scandium niobate (ScNbO4) in C2/c
functional: DFT-r2SCAN
calculated bandgap energy: 3.80 eV
expt.: ScNbO4 (P2/c): optical gap 4.8 eV (from a fit with excitons, not a Tauc plot, at room temperature, by diffuse reflectance, on a powder)

laurionite-type lead hydroxyiodide
functional: GW (G₀W₀@r²SCAN)
calculated bandgap energy: 4.37 eV

CoTeSe2 in P21/m
functional: DFT-HSE06
calculated bandgap energy: 0.00 eV

Au3CuIn(001) surface in P21/c, film 16.6 angstroms in thickness
functional: BEEF-vdW
calculated bandgap energy: 0.00 eV